formula, space group, case, method, remark, result, lab value
Sc2Mg5In, "Amm2, no. 38", -, r2SCAN, -, Sc–In nearest-neighbor distance 3.06 Å; minimum Mg–Mg interatomic distance 3.08 Å; Sc–Mg nearest-neighbor distance 3.10 Å, -
C2H4K2N8O2, "P21/c, no. 14", -, r²SCAN+rVV10, -, phonon cutoff frequency 3370 cm⁻¹; highest long-wavelength LO phonon frequency ωLO 3370 cm⁻¹; DOS-weighted average phonon frequency ωav 847 cm⁻¹; Debye temperature ΘD based on the mean phonon frequency ⟨ω⟩ 1624 K; largest phonon band gap 1552 cm⁻¹; ZPE 157.5 meV/atom, -
BaLaCl4, "C2/c, no. 15", -, r²SCAN+rVV10, -, absorptive part of the interband relative permittivity at 3 eV 0.66; absorptive part of the interband relative permittivity at 5 eV 0.16, -
NaGe3P3, Pmc21, -, rev-vdW-DF2, -, a 3.643 Å; unit-cell edge length b 8.365 Å; c-axis lattice parameter 10.388 Å, "a = 3.628, b = 8.407, c = 10.332 Å (93 K, diffraction, on the paper's own axes)"
LaRhS3, "Pnma, no. 62", -, r2SCAN, -, electric field gradient Vzz at La -3.68 ×10²¹ V/m²; ηQ(La) 0.69; absolute value of eQV_zz/h at the lanthanum nucleus 18.3 MHz; highest nuclear quadrupole resonance frequency of lanthanum 3.73 MHz; electric field gradient Vzz at Rh -4.27 ×10²¹ V/m²; ηQ(Rh) 0.31, -
TiN(100) [Fm-3m]/Sm2O2Te(103) [I4/mmm] junction, -, -, r²SCAN+rVV10, -, smallest cross-interface atomic separation 2.05 Å; dipole-induced potential shift at the interface -0.192 eV, -
Hf2GeS4Se2, "Cm, no. 8", -, r²SCAN+D3(BJ), -, theoretical density 5.666 g/cc; avg. NN distance rNN 2.407 Å; a 6.392 Å; unit-cell edge length b 10.82 Å; c-axis lattice parameter 6.067 Å; β (conventional cell) 90.79 deg, -
ZnNiSb2O5, "P1, no. 1", -, r²SCAN+U+rVV10, -, theoretical density 5.93 g/cc; energy relative to competing phases 63 meV/atom, -
Sr2Sn, Pnma, interstitial Sn, DD-RSH-CAM, -, (+2/+1) level relative to the valence band maximum 0.02 eV; (+2/+1) level's depth below the conduction band minimum 0.53 eV; (+1/0) level relative to the valence band maximum 0.16 eV; (+1/0) level's depth below the conduction band minimum 0.39 eV; (0/-1) level relative to the valence band maximum 0.49 eV; (0/-1) level's depth below the conduction band minimum 0.06 eV, -
ordered Ge0.75Si0.25O2, "P3221, no. 154", Al incorporated on the Si sublattice, HSE06, further charges may be stable, (0/-1) level relative to the valence band maximum 1.47 eV; (0/-1) level's depth below the conduction band minimum 4.48 eV, -
YUCl6, R-3, -, r²SCAN+U, -, net spin moment 0.38 μ_B/atom, -
Cs3Ge2I4Br3, "Immm, no. 71", -, r²SCAN+rVV10, -, E_hull 16 meV/atom; cohesive energy 2.92 eV atom⁻¹; theoretical density 4.44 g/cc; formation energy E_f calculated with spin–orbit coupling (SOC) -1.183 eV atom⁻¹, -
Zr2N, I41/amd, -, r2SCAN, -, "Drude plasma frequency in the a direction 3.2 eV; ħω_p,c 3.3 eV", -
Li2PdI6, "P-31m, no. 162", "nanosheet, 1 layer thick", HSE06+D3, -, cleaving energy 0.13 J/m², -
La5Ir2O12, "C2/m, no. 12", -, r2SCAN, -, computed Eg (direct) 0.31 eV, -
Rb2Tl3Br5, "C2/m, no. 12", -, r²SCAN+rVV10 shifted to the HSE06 gap, -, long-wavelength index of refraction 1.94; electronic part of the relative permittivity (εel) 3.78; real refractive index (589 nm) 2.02; birefringence Δn at long wavelengths 0.115; Δn at 589 nm 0.135; Abbe number Vd 17, -
TmAgSi, "P-62m, no. 189", -, r2SCAN, -, mean Bader effective charge QB of Tm 1.60 e; mean Bader effective charge QB of Ag -0.52 e; mean Bader effective charge QB of Si -1.08 e, -
BaTaNbO6, "Cm, no. 8", -, r2SCAN, -, a 9.923 Å; unit-cell edge length b 3.905 Å; c-axis lattice parameter 7.861 Å; theoretical density 5.968 g/cc; avg. NN distance rNN 1.961 Å; β (conventional cell) 112.1 deg, -
Cr3Se8, "R-3, no. 148", -, r2SCAN, -, computed energy gap 0.00 eV, -
ordered Mg0.5Zn0.5Se, "Pmn21, no. 31", Mg vacancy, HSE06, further charges may be stable, (+2/0) level relative to the valence band maximum 0.74 eV; (+2/0) level's depth below the conduction band minimum 2.27 eV; (0/-1) level relative to the valence band maximum 1.11 eV; (0/-1) level's depth below the conduction band minimum 1.90 eV; (-1/-2) level relative to the valence band maximum 1.18 eV; (-1/-2) level's depth below the conduction band minimum 1.83 eV, -
Nb3B4(010) surface, "Immm, no. 71", film 6.6 angstroms in thickness, HSE06, doubtful: it includes the strain energy of another functional's geometry, surface energy per unit area 4.07 J/m², -
Zr5Ga2C3, "R-3m, no. 166", -, r2SCAN, -, Fermi-level density of states 0.26 per eV per atom, -
andradite (Ca3Fe2Si3O12), -, -, r²SCAN+U, -, Si–O nearest-neighbor distance 1.65 Å; Fe–O nearest-neighbor distance 2.03 Å; Ca–O nearest-neighbor distance 2.36 Å, -
Mo2C, "P-3m1, no. 164", -, LDA, -, D(E) averaged from about 0.2 eV below to about 0.2 eV above EF 0.473 states/eV per atom; ⟨vF⟩ 6.346 10⁵ m/s, -
La2TbTiO6, "P-62m, no. 189", -, r²SCAN+U, -, average volume per atom 15.9 Å^3/atom, -
Co2AlSi, "Fm-3m, no. 225", under biaxial strain of +0.8% in the (110) plane, HISS, -, lowest optical phonon frequency at Γ (imaginary shown as negative) 259.6 cm⁻¹, -
LaTi2Ir2, "I4/mmm, no. 139", -, r2SCAN, -, single-crystal elastic constant C11 190 GPa; single-crystal elastic constant C12 125 GPa; single-crystal elastic constant C13 117 GPa; single-crystal elastic constant C33 184 GPa; single-crystal elastic constant C44 26.0 GPa; single-crystal elastic constant C66 41.4 GPa, -
Ti5FeSb2, I4/mcm, -, r2SCAN, -, G 60.2 GPa; Young's modulus (Y) 155 GPa; Poisson's ratio (μ) 0.29; theoretical density 6.43 g/cc; K 122 GPa; universal elastic anisotropy index 0.62, -
GeH8, "I-4m2, no. 119", P = 1 GPa, mTASK, doubtful, hole effective mass (harmonic mean over directions) 3.640 m0, -
K4BeBi2, "R-3m, no. 166", -, PBEsol, -, ΔHf -0.25 eV atom⁻¹, -
CaTa4O11(11-20) [P6322]/V2Se9(110) [C2/c] junction, -, -, r²SCAN+rVV10, -, smallest cross-interface atomic separation 1.89 Å, -
AlTiTaO6, P42nm, -, r2SCAN, -, E_hull 25 meV/atom; cohesive energy 6.92 eV atom⁻¹; theoretical density 6.29 g/cc; formation energy E_f calculated with spin–orbit coupling (SOC) -3.222 eV atom⁻¹, -